Simulation summary

[GW (G0W0 from r2SCAN)] InSiTe3 (space group C2/m, #12): calculated band gap = 1.22 eV
[HSE06] KNa7Pb2O7 (space group P21/c, #14): calculated band gap = 1.76 eV
[r2SCAN+rVV10] CuMnSb2Se5 (space group Cmc21, #36): calculated band gap = 0.00 eV
[r²SCAN] BaInGe (space group P3m1, #156): calculated band gap = 0.00 eV
[r2SCANh] YAgSeS (space group P3m1, #156), (0001) plane strained biaxially by +1%: calculated band gap = 2.76 eV
[LDA+SOC] ScTa2Ga4 (space group I4/mmm, #139): calculated band gap = 0.00 eV
[mTASK] Na2TlInCl4 (space group P2/m): calculated band gap = 4.30 eV
[HSE12s] Ba3NiO4 (space group R-3c, #167): calculated band gap = 4.09 eV
[HSE06] SnNb2O6 (space group C2/c, #15), r2SCAN-optimized structure: calculated band gap = 2.50 eV [lab value: band gap 2.4 eV]
[r2SCAN+rVV10] KPb2BiCl8 (space group P2/m): calculated band gap = 3.26 eV
[rVV10] cinnabar-type HgSe, (11-20) plane strained biaxially by +1.5%: calculated band gap = 0.61 eV [lab value: unstrained HgSe (F-43m): band gap 0.0 eV (zero-gap material)]
[HSE06] ScSnNbO6 (space group P42nm, #102): calculated band gap = 3.75 eV
[SCAN] corundum-type Ga2O3: calculated band gap = 3.35 eV [lab value: band gap 5.1 eV (α, corundum)]
[r2SCAN+rVV10] RbLiAg2Te2 (space group C2/m, #12): calculated band gap = 0.82 eV
[HSE06] CoAsO4 (space group Pnc2, #30): calculated band gap = 3.31 eV
[r²SCAN] Rb2NpSi3O9 (space group P63/m, #176): calculated band gap = 1.92 eV
[HSE06] RbMgBe3F9 (space group P-6c2, #188): calculated band gap = 9.57 eV
[HSE06] RbKPaO4 (space group I4mm): calculated band gap = 0.66 eV
[r²SCAN] TiTaMnNi (space group F-43m, #216), keeping the TiTaMnIr lattice: calculated band gap = 0.00 eV
[SCAN] ordered Si0.5Ge0.5O2 (space group P21/c, #14): calculated band gap = 3.80 eV
[HSE06] WMo3 (space group Fm-3m), (110) surface, 6.7 Å film: calculated band gap = 0.00 eV
[revM11] Mg4TaVAs6 (space group Cm): calculated band gap = 5.17 eV
[HSE06] Ti3Mg5 (space group Pmmm), on the lattice of Ti3In5: calculated band gap = 0.00 eV
[PBEsol+D3(BJ)] KAuCl2 (space group C2/m, #12): calculated band gap = 3.57 eV